Computed values

Formula  Space group  Case  Method  Result  experiment
Sc5Bi4Se  I4/mmm  -  r²SCAN+rVV10  E_hull 40 meV atom⁻¹; cohesive energy 4.42 eV atom⁻¹; DOS at E_F 0.28 per eV per atom; bare Sommerfeld coefficient 6.6 mJ/(mol K²); mass density 7.42 g/cm³; ΔH_f (incl. SOC) -1.009 eV atom⁻¹  -
Ag2CdIn2  #12  -  r²SCAN  E_hull 15 meV atom⁻¹; cohesive energy 2.37 eV atom⁻¹; DOS at E_F 0.23 per eV per atom; bare Sommerfeld coefficient 2.70 mJ/(mol K²); mass density 8.44 g/cm³  -
TaVS  #14  -  r²SCAN  E_hull 208 meV atom⁻¹; cohesive energy 5.87 eV atom⁻¹; DOS at E_F 0.51 per eV per atom; bare Sommerfeld coefficient 3.60 mJ/(mol K²); mass density 9.98 g/cm³; ΔH_f (incl. SOC) -0.675 eV atom⁻¹  -
Li5Tl2  #166  -  r²SCAN  E_hull 0.0 meV atom⁻¹; cohesive energy 1.99 eV atom⁻¹; DOS at E_F 0.33 per eV per atom; bare Sommerfeld coefficient 5.39 mJ/(mol K²); mass density 5.68 g/cm³; ΔH_f (incl. SOC) -0.304 eV atom⁻¹  -
ScTaO4 (scandium orthotantalate)  #30  -  r²SCAN  vibrational entropy at 50 K 5.4 J/(mol K); vibrational entropy at 100 K 22.8 J/(mol K); vibrational entropy at 200 K 66.0 J/(mol K); vibrational entropy at 298 K 105.6 J/(mol K); vibrational entropy at 600 K 194.4 J/(mol K); vibrational entropy at 1000 K 267.0 J/(mol K)  -
Na9RhSi6O18  R3c  -  a learned potential, harmonic, on a structure that the potential relaxed and DFT didn't  ω_upper/ω_lower of the lowest phonon gap (MLIP, 1 if none) 1.05; MLIP zero-point energy E_ZPE 80.3 meV atom⁻¹; MLIP vibrational entropy S_vib at 298 K 595 J/(mol K)  -
Ba3Si2As4  #15  -  r²SCAN+rVV10  vibrational entropy at 50 K 53.1 J/(mol K); vibrational entropy at 100 K 137.7 J/(mol K); vibrational entropy at 200 K 260.1 J/(mol K); vibrational entropy at 298 K 341.1 J/(mol K); vibrational entropy at 600 K 492.3 J/(mol K); vibrational entropy at 1000 K 605.7 J/(mol K)  -
Cr2MnGeN  #140  -  r²SCAN  E_hull 88 meV atom⁻¹; cohesive energy 4.10 eV atom⁻¹; DOS at E_F 0.52 per eV per atom; bare Sommerfeld coefficient 6.15 mJ/(mol K²); mass density 6.81 g/cm³  -
BaSr5O6  #12  -  r²SCAN  heat capacity at 50 K and constant volume 64 J/(mol K); heat capacity at 100 K and constant volume 157 J/(mol K); heat capacity at 200 K and constant volume 244 J/(mol K); heat capacity at 298 K and constant volume 271 J/(mol K); heat capacity at 600 K and constant volume 292 J/(mol K); heat capacity at 1000 K and constant volume 296 J/(mol K)  -
Nb4Mo2Sn3C3  #15  -  r²SCAN  E_hull 88 meV atom⁻¹; cohesive energy 6.12 eV atom⁻¹; DOS at E_F 0.54 per eV per atom; bare Sommerfeld coefficient 15.2 mJ/(mol K²); mass density 8.54 g/cm³; ΔH_f (incl. SOC) -0.314 eV atom⁻¹  -
La2Pd4Ga3Si  P-4m2  -  r²SCAN  E_hull 23 meV atom⁻¹; cohesive energy 4.62 eV atom⁻¹; DOS at E_F 0.57 per eV per atom; bare Sommerfeld coefficient 13.4 mJ/(mol K²); mass density 8.08 g/cm³  -
FeAlGe  #107  -  PBEsol+DMFT  γ 26.181 mJ/(mol K²)  -
CoGe2  Fm-3m  -  PBEsol+DMFT  γ 3.354 mJ/(mol K²)  -
MnPd5S  #123  -  r²SCAN  E_hull 0.0 meV atom⁻¹; cohesive energy 4.17 eV atom⁻¹; DOS at E_F 0.39 per eV per atom; bare Sommerfeld coefficient 6.37 mJ/(mol K²); mass density 9.68 g/cm³  -
(100)-oriented LaRuAsO surface  #129  8.2 Å film  PBEsol+DMFT  γ 3.852 mJ/(mol K²)  -
CeTi2O6  #15  -  r²SCAN  heat capacity at 50 K and constant volume 23.4 J/(mol K); heat capacity at 100 K and constant volume 66.6 J/(mol K); heat capacity at 200 K and constant volume 135.0 J/(mol K); heat capacity at 298 K and constant volume 171.9 J/(mol K); heat capacity at 600 K and constant volume 208.8 J/(mol K); heat capacity at 1000 K and constant volume 218.7 J/(mol K)  CeTi2O6 (C2/m): heat capacity = 173 J/(mol K) (298.15 K, adiabatic calorimetry)
Ba3LaS4  #13  -  r²SCAN+rVV10  E_hull 30 meV atom⁻¹; cohesive energy 5.32 eV atom⁻¹; DOS at E_F 0.30 per eV per atom; bare Sommerfeld coefficient 5.60 mJ/(mol K²); mass density 4.65 g/cm³  -
V4N5  I4/m  -  PBEsol+DMFT  γ 12.123 mJ/(mol K²)  -
Ti2CuSn  #123  -  r²SCAN  E_hull 36 meV atom⁻¹; cohesive energy 4.41 eV atom⁻¹; DOS at E_F 0.28 per eV per atom; bare Sommerfeld coefficient 2.64 mJ/(mol K²); mass density 6.92 g/cm³; ΔH_f (incl. SOC) -0.283 eV atom⁻¹  -
AgRhIO6  #163  -  r²SCAN  E_hull 49 meV atom⁻¹; cohesive energy 3.41 eV atom⁻¹; DOS at E_F 0.31 per eV per atom; bare Sommerfeld coefficient 6.66 mJ/(mol K²); mass density 6.33 g/cm³; ΔH_f (incl. SOC) -0.443 eV atom⁻¹  -
Co5Ni2In11  #1  double counting: fixed, bands: pbesol, kelvin: 600  PBEsol+DMFT at 600 K with a fixed double counting  magnetic-ion contribution to the states at the poorer edge of the DMFT gap (0 if there is no gap or a wide band sets it) 0.00 %; electronic heat capacity coefficient by DMFT 79 mJ/(mol K²)  -
YRuZn4  #216  -  PBEsol+DMFT  γ 12.414 mJ/(mol K²)  -
BaCrS3  #62  -  r²SCAN  E_hull 86 meV atom⁻¹; cohesive energy 4.33 eV atom⁻¹; DOS at E_F 0.29 per eV per atom; bare Sommerfeld coefficient 3.45 mJ/(mol K²); mass density 4.29 g/cm³  -
delta′-Ti2N  I41/amd  -  r²SCAN, quasi-harmonic to first order, at constant pressure, with the electrons' part, if any  C_P (r²SCAN, T = 300 K) 58.8 J/(mol K)  -